Simulation summary

formula & symmetry & case & functional & theoretical band gap [eV] & lab value \\
\hline
TeO$_3$ (tellurium trioxide) & No. 182 & - & HSE06 & 1.84 & TeO3 (VF3-type rhombohedral (phase I, beta-TeO3), R-3c): band gap = 3.25 eV (powder) \\
V$_2$GaC MAX phase & - & uniaxially strained by -1% along [1-100] & HSE06 & 0.00 & - \\
La2Au3 & R-3m & - & r2SCAN & 0.00 & - \\
K2NiF4-type calcium orthogermanate & - & - & MS0 & 3.79 & - \\
Ba$_3$OS$_2$ & No. 164 & P-3m1 configuration, 33% heteroatomic pairs & HSE06 & 3.09 & - \\
HfNi2Al5 & I4/mmm & -3% biaxial strain in the (001) plane & vdW-DF3-opt1 & 0.00 & - \\
LaFe2 & Fd-3m & - & LDA & 0.00 & - \\
C$_{12}$H$_{19}$NO$_7$ & No. 4 & - & HSE06 & 6.10 & - \\
Cu$_2$Cd$_{0.25}$Mn$_{0.75}$SiS$_4$ & No. 31 & random substitutional alloy & HSE06 & 2.77 & - \\
Mg2Be2TiN4 & R-3m & - & r2SCAN & 1.03 & - \\
Ga2Si2O7 & C2/c & - & r2SCAN & 4.76 & - \\
HgCd$_2$Se$_2$S & No. 36 & - & r²SCAN+rVV10 & 0.66 & - \\
Cu4AgAl & C2/m & - & r2SCAN & 0.00 & - \\
Eu$_2$H$_3$Cl & No. 164 & - & HSE06 & 1.26 & - \\
Cu$_2$InGaTe$_2$Se$_2$ & No. 42 & - & r2SCAN & 0.00 & - \\
LiNa$_2$SbSeS$_3$ & No. 8 & - & GW (G₀W₀@r²SCAN) & 3.44 & - \\